When β-HgCu2I4 is calculated with HSE06, the theoretical VBM–CBM gap is 1.8 eV. When HgCu2I4 (I-42m) is measured, the band gap is 1.96 eV (film, optical measurement).
When orthorhombic Ga3InP2Sb2 [Amm2] is calculated with PBEsol, the lowest zone-centre optic mode frequency (negative when imaginary) is 44.27 cm^-1.
We ran r2SCAN on tetragonal Zn2Cu2Y [I4/mmm] and found that its nearest-neighbour Cu–Cu distance is 2.39 Å, its first-neighbor distance r(Cu–Zn) is 2.48 Å and its first-neighbor distance r(Y–Cu) is 3.01 Å.
When tetragonal ZnAg5F8 [I-4] is calculated with r2SCAN shifted to the HSE06 gap, the theoretical absorption onset relative to the band gap is 0.21 eV, the photon energy at which the direct absorption coefficient reaches 10 μm⁻¹ is 1.99 eV, the direct optical absorption coefficient α at λ = 589 nm is 39 per μm and the photovoltaic efficiency limit of a 0.5 μm film from direct optical transitions is 21.0 %.
We ran r2SCAN with spin–orbit coupling on CB electrons in tetragonal TiZr3Ba4O12 [P4/mmm] and found that its largest ratio of power factor to scattering time at 300 K is 3.5 ×10¹⁰ W/(m K² s), its largest ratio of power factor to scattering time at 600 K is 6.7 ×10¹⁰ W/(m K² s) and its largest ratio of power factor to scattering time at 900 K is 9.5 ×10¹⁰ W/(m K² s).
When orthorhombic HgLiK2Cl5 [Cmc21] is calculated with r2SCAN+rVV10, the first-neighbor distance r(Li–Cl) is 2.27 Å, the first-neighbor distance r(Hg–Cl) is 2.53 Å and the first-neighbor distance r(K–Cl) is 3.04 Å.
When NpTiI6 [P-31m] is calculated with r2SCAN+U+rVV10 shifted to the HSE06 gap, the n_∞ is 2.18, the high-frequency relative permittivity is 4.76, the refractive index at a wavelength of 589 nm is 2.46, the Δn(λ → ∞) is 0.195, the double refraction for 589 nm light is 0.583 and the photon energy at which the direct absorption coefficient reaches 1 μm⁻¹ is 2.22 eV.
When hexagonal Al5Mo [P6322] is calculated with HSE12s, the theoretical VBM–CBM gap is 0.0 eV.
We ran HSE06 with spin–orbit coupling on p-type conduction in tetragonal BeMgSi2P4 [I-4] and found that its thermoelectric power (TEP) at 300 K with doping of 1e+18 per cubic centimetre is 589 μV K⁻¹, its thermoelectric power (TEP) at 300 K with doping of 1e+19 per cubic centimetre is 393 μV K⁻¹, its thermoelectric power (TEP) at 300 K with doping of 1e+20 per cubic centimetre is 210 μV K⁻¹ and its thermoelectric power (TEP) at 300 K with doping of 1e+21 per cubic centimetre is 75 μV K⁻¹.
When tetragonal Mg5TeSe4 [I-4m2] is calculated with r2SCAN (remark: signs depend on the cell's orientation), the d31 coefficient for second-harmonic generation is -4.42 pm/V.
When orthorhombic PtCa2H4 [Pmmn] is calculated with r2SCAN with spin–orbit coupling, the valence-band spin splitting Δ_v is 0.00 meV, the valence-band spin-splitting constant is 0.00 eV Å, the CB spin splitting is 0.00 meV and the linear spin-splitting coefficient of the conduction band is 0.00 eV Å.
We ran r2SCAN+U on orthorhombic MnMg3O4 [Pmmm] (temperature: 300 K) and found that its lattice thermal conductivity (κ_l) along [100] is 22 W/(m·K), its κ_L,b is 18 W/(m·K) and its c-axis phonon thermal conductivity k_ph is 17 W/(m·K).